First-principles data

compound & space group & system & experiment & functional & remark & result \\
\hline
SrYPdSe3 & Cmcm, no. 63 & - & - & r2SCAN meta-GGA & - & Sr 4d projected DOS at the Fermi level (states/eV per Sr atom) 0.11; Y 4d projected DOS at the Fermi level (states/eV per Y atom) 0.21; Pd 4d projected DOS at the Fermi level (states/eV per Pd atom) 1.47; Se 4p projected DOS at the Fermi level (states/eV per Se atom) 0.64 \\
ScAs(100) [Fm-3m]/BeSe(100) [F-43m] & - & - & - & r2SCAN+rVV10 & this method failed a lab check: work of separation & work of separation per unit area 0.64 J/m^2 \\
Y4PdAu2Zn & R-3m, no. 166 & - & - & r2SCAN meta-GGA & - & volume per atom 23 Å^3/atom \\
Y2MgAu2 & P4/mbm, no. 127 & - & - & r2SCAN meta-GGA & - & product of resistivity and electron mean free path along the least favourable axis 15.8 ×10⁻¹⁶ Ω m² \\
RbCaMnCl5 & C2/c, no. 15 & - & - & r2SCAN+U+rVV10 & - & local magnetic moment on Mn 4.35 Bohr magnetons \\
C9H6FNO3Se & P-1 & on the lattice of C9H6FNO3S & - & HSE12s & - & calculated Eg 3.9 eV \\
interface between Ru2P and Ge(110) & - & - & - & r2SCAN with HSE06 band edges & this method failed its lab check & n-SBH 0.37 eV; p-SBH 0.28 eV \\
KTlO2 & R3m, no. 160 & - & - & DFT (PBEsol) & - & lowest optical-branch frequency at the BZ center (negative for an imaginary mode) 89.93 cm-1; average κL at 300 K 5.177 W m-1 K-1; in-plane (⊥ c) lattice thermal conductivity at 300 K 6.174 W m-1 K-1; κph ∥ c at 300 K 3.182 W m-1 K-1; direction-averaged lattice contribution to the thermal conductivity at 300 K with every element isotopically pure 5.191 W m-1 K-1 \\
CsNpWO6 & Imma & - & - & r2SCAN meta-GGA & - & E_form -2.7 eV per atom \\
strontium aluminum tantalate (Sr2AlTaO6) & P4/mmm, no. 123 & - & - & r2SCAN meta-GGA & - & ab-plane hole mass 0.94 mₑ \\
CaAg3Si2 & Cmmm, no. 65 & - & - & DFT (PBEsol) & without LO-TO splitting & ω_max(Γ) 312 cm-1 \\
ordered Ga1.5Al0.5O3 & P-1, no. 2 & H at an interstitial site (H(i)) & - & HSE06 hybrid DFT & - & trap level Et − Ev (+/-) 4.22 eV; trap depth Ec − Et (+/-) 0.41 eV \\
orthorhombic silicon disulfide & - & - & - & r2SCAN meta-GGA & - & r2SCAN electronic dielectric constant 3.93 \\
BaV2SiO8 & P-3, no. 147 & - & - & r2SCAN meta-GGA & - & VB1–VB2 splitting 0.04 eV \\
LiGd4AuO8 & Cmmm & - & - & r2SCAN meta-GGA & - & E_form -2.9 eV per atom \\
Ba3Ho2P4S16 & Pbcn, no. 60 & - & volume 24.58 Å³/atom (293 K, diffraction) & LAK & - & volume per atom 26 Å^3/atom \\
AgMnCrS4 & Imma, no. 74 & at 600 K & - & r2SCAN meta-GGA & - & phonon frequency below which 50% of the heat is carried for a grain size of 100 nm 56 cm-1; phonon frequency below which 90% of the heat is carried for a grain size of 100 nm 184 cm-1 \\
Ba3GaO4F & I4/mcm, no. 140 & - & - & HSE06 hybrid DFT & - & calculated lowest direct bandgap 5.77 eV; calculated electronic band gap Eg with SOC included 5.67 eV \\
Zr6Pd7Ga16 & Fm-3m, no. 225 & - & - & r2SCAN meta-GGA & - & interband contribution to ε2 at 0.5 eV 31; interband contribution to ε2 at 0.75 eV 27; interband contribution to ε2 at 1 eV 35; interband contribution to ε2 at 1.25 eV 39; interband contribution to ε2 at 1.5 eV 31; interband contribution to ε2 at 2 eV 25 \\
2H-tungsten diselenide & - & - & a = 3.28, c = 12.98 Å (hexagonal), density 9.2 g/cm³ (hexagonal, 298 K) & HSE06+D3 & - & unit-cell parameter a 3.266 Å; unit cell dimension c 13.13 Å; density ρ 9.357 g/cm^3; average nearest-neighbor distance ⟨dNN⟩ 2.514 Å; shortest bond length from W to its first coordination sphere 2.514 Å; distance from tungsten to the furthest atom in its first coordination sphere 2.514 Å \\
CoSi2 on BAs(110) & - & - & - & r2SCAN meta-GGA & - & interface energy 1.49 J/m^2 \\
ordered RuAs1.5P0.5 & Pm, no. 6 & electron carriers & - & r2SCAN+SOC & The undoped crystal's own electrons and holes change the coefficient by 10 μV/K or more up to 10¹⁹ per cm³ at 600 K and up to 10²⁰ at 900 K, and the second set's often at heavier doping and lower temperature too. Those values, of which some even have their sign reversed, hang on the gap, and on giving electrons and holes the same relaxation time. r2SCAN usually makes a gap too narrow. HSE06 gives these bands a gap of 0.84 eV & largest ratio of power factor to scattering time at 600 K with a thermopower of at least 100 μV/K in magnitude 27 ×10¹⁰ W/(m K² s) \\
AuCuZnAl & F-43m, no. 216 & - & - & HSE06 hybrid DFT & - & calculated Eg 0.0 eV \\
Mg2V3O8 & P63mc, no. 186 & - & - & r2SCAN+U & - & mean Bader atomic volume of magnesium 4.9 Å³; mean Bader atomic volume of vanadium 6.9 Å³; mean Bader atomic volume of oxygen 13.3 Å³ \\
α-KHF2 & I4/mcm & Ba on K's site & - & r2SCAN with HSE06 band edges & further charges may be stable & number of unpaired electrons in the +1 charge state 0.00; number of unpaired electrons in the 0 charge state 1 \\
Tb3Cu3Sb4 & I-43d, no. 220 & substitutional vanadium on the Cu site, in the growth that favours it most & - & r2SCAN with HSE06 band edges & further charges may be stable & formation energy at the VBM for charge state 0 2.28 eV; formation energy at the VBM for charge state -1 2.48 eV; formation energy at the VBM for charge state -2 3.60 eV \\
CrH16C8O2Br2 & P-1, no. 2 & - & - & r2SCAN+rVV10 & - & vib. free energy (50 K) 224 meV per atom; vib. free energy (100 K) 223 meV per atom; vib. free energy (200 K) 216 meV per atom; vib. free energy (298 K) 206 meV per atom; vib. free energy (600 K) 156 meV per atom; vib. free energy (1000 K) 56 meV per atom \\
Cu2ZnSiTe2Se2(100) surface & C2, no. 5 & - & - & HSE06, as a correction to r2SCAN+rVV10 & about 0.5 eV more on a face of like energy & surface ionization potential from the HSE06 hybrid functional 4.95 eV; E_vac − E_CBM (HSE06, most stable face) 3.55 eV \\
Y5HfN6 & C2/m, no. 12 & - & - & r2SCAN meta-GGA & - & Hf-site Vzz 0.34 ×10²¹ V/m²; EFG asymmetry parameter η at the Hf site 1; absolute value of eQV_zz/h at the hafnium nucleus 27.4 MHz; maximum hafnium nuclear quadrupole resonance (NQR) frequency 5.24 MHz \\
film of NbAs(101) [I41md] on BaBiO3(10-1) [C2/m] & - & - & - & r2SCAN+rVV10 with HSE06 band edges & this method failed a lab check: a barrier's change between two metals on one substrate & n-SBH -0.144 eV; p-SBH 0.732 eV \\
CsNa5H4F2 & Cmmm, no. 65 & - & - & DFT-LDA & - & CBM effective mass 2.34 mₑ \\
Co4Al3Si(110) surface & P4/mmm, no. 123 & terminated by Co4Al3Si over Co4Al3Si & - & r2SCAN meta-GGA & - & mean in-plane tensile surface stress 3.5 N/m \\